At the PET-OMat-S (machine-learned potential) level, Ga₄Pd₃Y [P4/mmm] (remark: without LO-TO splitting) shows a highest Γ-point phonon frequency of 202 1/cm.
At the MACE-MPA-0 (machine-learned potential) level, NiAs-type BaO [P63/mmc] (-3% biaxial strain in the (11-20) plane) (remark: without LO-TO splitting) shows a highest Γ-point phonon frequency of 385 1/cm. Experimentally, unstrained BaO (Fm-3m) has a highest zone-centre phonon of 146 cm⁻¹ (infrared TO mode).